Within PBEsol, from the Fermi surface, hexagonal SrZnSi (P6_3/mmc) is found to have an average plasma frequency ωp of 2.16 eV.
tetragonal ordered RhGa0.5Al0.5 (P4/mmm) was studied in r2SCAN, from the Fermi surface, where its average plasma frequency ωp equals 4.95 eV.
Within r2SCAN, from the Fermi surface, Y4Ge2Sb (I-42d) is found to have an average plasma frequency ωp of 1.45 eV.
Within r2SCAN, from the Fermi surface, tetragonal Mg2Ir5B2As (P4/mbm) is found to have an average plasma frequency ωp of 4.15 eV.
hexagonal Sc6RuTe2 (P-62m) was studied in r2SCAN, from the Fermi surface, where its average plasma frequency ωp equals 1.76 eV.
tetragonal V2RhAl2 (I4/mmm) was studied in r2SCAN, from the Fermi surface, where its average plasma frequency ωp equals 3.95 eV.
Ta4NiBe (P4/mcc) was studied in r2SCAN, from the Fermi surface, where its average plasma frequency ωp equals 3.09 eV.
Within r2SCAN, from the Fermi surface, monoclinic Y2Pt3Si (Pc) is found to have an average plasma frequency ωp of 1.93 eV.
inverse perovskite Ti3InN was studied in r2SCAN, from the Fermi surface, where its average plasma frequency ωp equals 1.02 eV.
Within r2SCAN, from the Fermi surface, Li8Pb3 (R-3m) is found to have an average plasma frequency ωp of 3.97 eV.
tetragonal Ta2Ni3 (P4/nmm) was studied in r2SCAN+rVV10, from the Fermi surface, where its average plasma frequency ωp equals 3.85 eV.
Y2MoRuB4 (Pmn21) was studied in PBE, from the Fermi surface, where its average plasma frequency ωp equals 0.87 eV.
Within r2SCAN, from the Fermi surface, orthorhombic ThIn (Cmcm) is found to have an average plasma frequency ωp of 3.19 eV.
Within r2SCAN, from the Fermi surface, orthorhombic ScPtAl (Pnma) is found to have an average plasma frequency ωp of 3.73 eV.
Ca2Ni2CN (P4/mmm) was studied in r2SCAN+rVV10, from the Fermi surface, where its average plasma frequency ωp equals 4.94 eV.
LuY3C4Cl4 (Cm) was studied in r2SCAN+rVV10, from the Fermi surface, where its average plasma frequency ωp equals 3.98 eV.
ScNi4B (P6/mmm) was studied in r2SCAN, from the Fermi surface, where its average plasma frequency ωp equals 3.78 eV.
Within r2SCAN, from the Fermi surface, orthorhombic TaW2MoB4 (Pmm2) is found to have an average plasma frequency ωp of 6.04 eV.
cubic Li2ZnAl (F-43m) was studied in r2SCAN, from the Fermi surface, where its average plasma frequency ωp equals 7.26 eV.
tetragonal Ni2MnGa (I4/mmm) was studied in r2SCAN, from the Fermi surface, where its average plasma frequency ωp equals 6.73 eV.
As measured, ZrB12 (Fm-3m) has a plasma energy of 5.5 eV (25 K, fit to reflectivity and ellipsometry). Within PBEsol, from the Fermi surface, cubic ZrB12 (zirconium dodecaboride) (Fm-3m) is found to have an average plasma frequency ωp of 6.57 eV.
Y2PdTe6 (C2/m) was studied in r2SCAN+rVV10, from the Fermi surface, where its average plasma frequency ωp equals 1.55 eV.
Within r2SCAN, from the Fermi surface, V5Mo7P4 (C2) is found to have an average plasma frequency ωp of 1.85 eV.
orthorhombic V2Mn3Si2 (Immm) was studied in r2SCAN, from the Fermi surface, where its average plasma frequency ωp equals 3.08 eV.
Within r2SCAN+rVV10, from the Fermi surface, NdPt2B2C (I4/mmm) is found to have an average plasma frequency ωp of 5.09 eV.
Within r2SCAN, from the Fermi surface, PtTe (R-3m) is found to have an average plasma frequency ωp of 5.86 eV.
Zr5InSb2 (I4/mcm) was studied in r2SCAN+rVV10, from the Fermi surface, where its average plasma frequency ωp equals 2.62 eV.
monoclinic Ca2Pd2In (C2/c) was studied in r2SCAN+rVV10, from the Fermi surface, where its average plasma frequency ωp equals 2.89 eV.
Within r2SCAN+rVV10, from the Fermi surface, hexagonal KBaAu4 (P6/mmm) is found to have an average plasma frequency ωp of 4.23 eV.
Within r2SCAN+rVV10, from the Fermi surface, tetragonal KCo2As2 (I4/mmm) is found to have an average plasma frequency ωp of 3.18 eV.